Computed values

Compound  Symmetry  System  Method  Remark  Result  measured
K7CaLu2B15O30  R32  -  DFT-r2SCAN  -  volume 13.5 Å³/atom  volume 13.51 Å³/atom (296 K, diffraction)
Tl2Rh2SnS6  P-31m  119Sn Mössbauer spectrum  DFT-r2SCAN  -  isomer shift against CaSnO3 or SnO2 (Sn) 1.56 mm/s; quadrupole splitting (Sn) -0.65 mm/s; field gradient Vzz (Sn) 7.88 ×10²¹ V/m²; field gradient's asymmetry (Sn) 0.00  -
RbHgMnBr5  C2/c  -  r2SCAN+U+rVV10  -  mean Bader basin volume (Rb) 28.8 Å³; mean Bader basin volume (Hg) 22.0 Å³; mean Bader basin volume (Mn) 15.2 Å³; mean Bader basin volume (Br) 39.8 Å³  -
ZnIn6Ga  Amm2  -  DFT-r2SCAN  -  resistivity times mean free path along worst axis 8.67 ×10⁻¹⁶ Ω m²  -
CsKAs2O4  C2  -  DFT-PBEsol  without LO-TO splitting  highest zone-center phonon frequency 679 cm-1  -
Hf3VIr12  P4/mmm  -  DFT-r2SCAN  -  bulk modulus 311 GPa  -
ZrNiPt2  I4/mmm  -  DFT-r2SCAN  -  mean Bader charge (Zr) 1.84 e; mean Bader charge (Ni) -0.07 e; mean Bader charge (Pt) -0.89 e  -
NaGeP  P3m1  -  r2SCAN-L  -  formation energy -0.36 eV/atom  -